Calculated properties

Sr4Sn5Ge2 in P2/m was studied in r2SCAN, where its field gradient Vzz (Ge) equals -8.40 ×10²¹ V/m², its field gradient's asymmetry (Ge) equals 0.12, its quadrupole coupling size (Ge) equals 39.8 MHz and its highest NQR line (Ge) equals 6.63 MHz.
Within r2SCAN+rVV10, Zr3Bi2Te in P6_3/mmc is found to have a computed band gap of 0.00 eV.
ScPd5Pt6 in Immm was studied in r2SCAN, where its unscreened plasma energy of free electrons equals 4.24 eV, its least unscreened plasma energy over polarisations equals 3.93 eV, its plasmonic quality −ε1/ε2 at 633 nm equals 0.81, its sunlight absorbed by an opaque piece equals 27 %, its daylight through a 10 nm film equals 21 % and its width of hyperbolic range equals 0.00 eV.
Ca2ZnAsP in Cmc21 was studied in r2SCAN, where its strongest infrared line equals 261 cm-1, its strongest infrared line's intensity equals 430 km/mol, its total infrared intensity equals 2206 km/mol and its highest polar longitudinal frequency equals 314 cm-1.
Within HSE06, the point defect Zn_{i} in ZnTe (zinc telluride) is found to have a transition level above valence band (+2/+1) of 1.12 eV, a transition level below conduction band (+2/+1) of 1.20 eV, a transition level above valence band (+1/0) of 1.35 eV and a transition level below conduction band (+1/0) of 0.97 eV.
Y4CNS2 in P2/m was studied in r2SCAN, where its energy of formation equals -1.85 eV/atom.
Within r2SCAN, RbLiNpO3 in Cmcm is found to have a sizes of spin moments (with spin-orbit coupling, Np) of 2.49 μB and a net spin moment (with spin-orbit coupling) of 2.87 μB per formula unit.
Y6AuTe3Se2 in C2/m was studied in r2SCAN+rVV10, where its states at Fermi level with spin-orbit coupling equals 0.31 per eV per atom.
Within HSE06, the (110) surface of Cu2GeTeS2 in Imm2 (ending in half a plane of Te over Cu, from the bulk band edges) is found to have a surface ionization energy of 5.68 eV.
BaGaSb in P3m1 was studied in r2SCAN+rVV10 and r2SCAN, where its elastic constant (C11) equals 71.9 GPa, its elastic constant (C12) equals 20.8 GPa, its elastic constant (C13) equals 29.4 GPa, its elastic constant (C33) equals 55.3 GPa, its elastic constant (C44) equals 34.3 GPa and its elastic constant (C14) equals -16.2 GPa.
Within SevenNet-l3i5 (machine-learned potential), V5RuFe4 in P4/mmm is found to have a shear modulus (Hill average) of 41.18 GPa, a Young's modulus (Hill average) of 115.9 GPa, an elastic constant C11 of 264.8 GPa, an elastic constant C12 of 184.6 GPa, an elastic constant C13 of 176.7 GPa and an elastic constant C33 of 277.2 GPa.
Within r2SCAN+DMFT at 600 K with a fixed double counting, Ba2NiZn in R3m (double counting: fixed, bands: r2scan, kelvin: 600) is found to have a magnetic ions' share of the states at the poorer edge of the gap by DMFT, taken as 0 if there is no gap or a wide band sets it of 0.00 %.
Zr2Rh3Cu in P-3m1 was studied in r2SCAN, where its elastic constant (C11) equals 276 GPa, its elastic constant (C12) equals 165 GPa, its elastic constant (C13) equals 126 GPa, its elastic constant (C33) equals 308 GPa, its elastic constant (C44) equals 17.7 GPa and its elastic constant (C14) equals -25.5 GPa.
Within LDA, stannite Cu2HgSnSe4 is found to have a lowest optical phonon at the zone centre (negative if imaginary) of 38.54 cm⁻¹.
Within r2SCAN, Hf4Pd15Au in P4/mmm is found to have an electrons per atom (filled shells, Hf 5d) of 2.7, a band centre from the Fermi level (filled shells, Hf 5d) of -3.40 eV, an electrons per atom (filled shells, Pd 4d) of 9.3, a band centre from the Fermi level (filled shells, Pd 4d) of -3.16 eV, an electrons per atom (filled shells, Au 5d) of 9.7 and a band centre from the Fermi level (filled shells, Au 5d) of -3.89 eV.
La3Co2Zn3 in Cmcm was studied in r2SCAN, where its nearest neighbours (Co–Zn) equals 2.50 Å, its nearest neighbours (La–Zn) equals 2.99 Å and its nearest neighbours (La–Co) equals 3.00 Å.
Within r2SCAN+rVV10, C14H13NO4 in Pc is found to have an electron density of states mass of 12 m_e, an effective density of conduction states at 300 K of 9.9e+20 per cm³, a distance to the next conduction band of 0.00 eV, a hole mass of 4.9 m_e, a hole density of states mass of 4.5 m_e and an effective density of valence states at 300 K of 2.4e+20 per cm³.
Ba2Ga7Al in P-4m2 was studied in r2SCAN, where its energy of formation equals -0.49 eV/atom.
LiAgUF8 in I-4m2 was studied in HISS, where its computed band gap equals 3.28 eV.
The (11-20) surface of SrHSBr in P63mc (11.7 Å film) was studied in LDA (remark: doubtful: it includes the strain energy of another functional's geometry), where its surface energy equals 0.37 J/m2.
orthorhombic LaFeO3 in Pnma was studied in r2SCAN+U, where its shear modulus equals 84.5 GPa, its Young's modulus equals 219 GPa, its Poisson ratio equals 0.29, its density equals 6.60 g/cm³, its hydrostatic bulk modulus equals 174 GPa and its universal anisotropy index equals 0.09. Experimentally, it has a Young's modulus of 213 GPa (ceramic), a density of 6.631 g/cm³ (perovskite, from unit-cell volume) and a bulk modulus of 172 GPa (high-pressure diffraction).
Within r2SCAN+rVV10, Ba4GeBr4 in C2/m is found to have a volume of 38.0 Å³/atom.
Within r2SCAN+rVV10 with HSE06 band edges, the point defect Cl_{S} in PtS2 (platinum disulfide) in R-3m is found to have a zero phonon line (hole capture at charge 0) of 1.30 eV, a relaxation energy (hole capture at charge 0) of 0.46 eV, a mean phonon energy (hole capture at charge 0) of 25 meV, a lower bound on the Huang Rhys factor (hole capture at charge 0) of 18.4, a classical barrier to nonradiative capture (hole capture at charge 0) of 0.38 eV and an emission peak if radiative (hole capture at charge 0) of 0.84 eV.
Hole-type charge carriers in calciotantite (CaTa4O11) was studied in HSE06 + spin-orbit coupling, where its Seebeck coefficient at 600 K (doping 1e+18 per cm³) equals 695 μV/K, its Seebeck coefficient at 600 K (doping 1e+19 per cm³) equals 497 μV/K, its Seebeck coefficient at 600 K (doping 1e+20 per cm³) equals 308 μV/K and its Seebeck coefficient at 600 K (doping 1e+21 per cm³) equals 155 μV/K.
KAl3Ge2O9 in P6_3/mmc was studied in r2SCAN, where its nearest neighbours (Ge–O) equals 1.75 Å, its nearest neighbours (Al–O) equals 1.83 Å and its nearest neighbours (K–O) equals 2.80 Å.
The (0001) surface of Ba2Ge in P-62m was studied in r2SCAN, where its surface energy equals 0.49 J/m2.
Within r2SCAN, GaAl3N4 in Pm is found to have a net moment of 0.00 μB/atom.
In2Al3Sb5 in Imm2 was studied in HISS, where its computed band gap equals 1.75 eV.
Within HSE06, C23H18Ag2N12 in P1 is found to have a computed least direct gap of 3.60 eV and a computed band gap with spin-orbit coupling of 3.56 eV.
AgBiPdF6 in P42nm was studied in r2SCAN, where its energy of formation equals -1.82 eV/atom.
C9H12OS5 in P-1 was studied in r2SCAN+rVV10, where its electron density of states mass equals 3.7 m_e, its effective density of conduction states at 300 K equals 1.8e+20 per cm³, its distance to the next conduction band equals 0.27 eV, its hole mass equals 4.2 m_e, its hole density of states mass equals 3.9 m_e and its effective density of valence states at 300 K equals 1.9e+20 per cm³.
TlCrO3 in Pnma was studied in r2SCAN+U, where its net moment equals 0.00 μB/atom.